[PBE0] half-Heusler ZrCoSb: characteristic Debye temperature Θ = 419 K; vs observed: Debye temperature 392 K (polycrystal, from elastic constants, from speeds of sound)
[r²SCAN0] diamond cubic silicon: characteristic Debye temperature Θ = 676 K; vs observed: Debye temperature 658 K (diamond)
[hybrid DFT (HSE06)] LiIn (Fd-3m): characteristic Debye temperature Θ = 245 K